Computed values

Within PBE+SOC, fluorite cadmium(II) fluoride (at a pressure of 10 GPa) is found to have a hole conductivity effective mass (directional harmonic mean) of 2.879 mₑ.

wurtzite zinc sulphide (#186) (-3.6% uniaxial strain parallel to [11$\bar{2}$0]) was studied in PBEsol+D3(BJ), where its hole conductivity effective mass (directional harmonic mean) equals 0.453 mₑ, its strain energy equals 7.134 meV atom⁻¹ and its σ (uniaxial, tension positive) equals -3.395 GPa. In the lab, unstrained ZnS (P63mc) shows a hole mass of 0.49 m_e (in the basal plane, top).